Simulation summary

HSE06 run on CoBiS2 (C2/m) finished: theoretical electronic band gap = 0.0 eV
HSE06 run on Fr2US4 (I4/mmm) finished: theoretical electronic band gap = 1.4 eV
HSEsol run on tetragonal Ti2IrSi3 (P4/mmm) finished: theoretical electronic band gap = 0.0 eV
r2SCAN+rVV10 run on Pb(IO3)2 (Pbcn) finished: theoretical electronic band gap = 3.0 eV
PBEsol run on AlB2-type NbB2 (P6/mmm), +4.5% shear strain between [11-20] and [0001] finished: theoretical electronic band gap = 0.0 eV [lab value: unstrained NbB2 (P6/mmm): band gap = 0 eV (a metal, no gap)]
HSE06 run on K3VTe4 (I-43m) finished: theoretical electronic band gap = 1.3 eV
HSE06 run on YSi2TaO8 (I-4m2) finished: theoretical electronic band gap = 5.1 eV
r2SCAN+rVV10 run on triclinic Sr5Se7 (P-1) finished: theoretical electronic band gap = 1.9 eV
HSE06 run on spinel cadmium gallate finished: theoretical electronic band gap = 3.4 eV [lab value: band gap = 3.5 eV (powder, diffuse reflectance)]
r2SCAN0 run on chalcopyrite zinc tin arsenide, at the r2SCAN+rVV10 geometry finished: theoretical electronic band gap = 1.6 eV [lab value: band gap = 0.73 eV (chalcopyrite, at Γ)]
vdW-DF run on HfO2 (Pca21), -1% uniaxial strain along [010] finished: theoretical electronic band gap = 4.3 eV [lab value: unstrained HfO2 (phase not stated): band gap = 5.8 eV (approximate value)]
DD-r2SCANH+SOC run on hexagonal Ga2TeSe (P-6m2), -2.4% axial strain in the [11-20] direction finished: theoretical electronic band gap = 1.2 eV [lab value: GaTe0.5Se0.5 (alloy, monoclinic, C2/m): band gap = 1.8 eV (nanostructure, photoluminescence)]
HSE06 run on orthorhombic BaCuScTeSe2 (Cmcm) finished: theoretical electronic band gap = 1.1 eV
DD-r2SCANH run on rhombohedral Ga3AlP2As2 (R3m), (11-20) plane strained biaxially by +3%, remaining dimensions unchanged finished: theoretical electronic band gap = 1.6 eV
r2SCAN run on orthorhombic CaLaSi3 (Cmcm) finished: theoretical electronic band gap = 0.0 eV
PBEsol run on chalcopyrite zinc silicon nitride, +2.4% equibiaxial strain in (001) finished: theoretical electronic band gap = 3.1 eV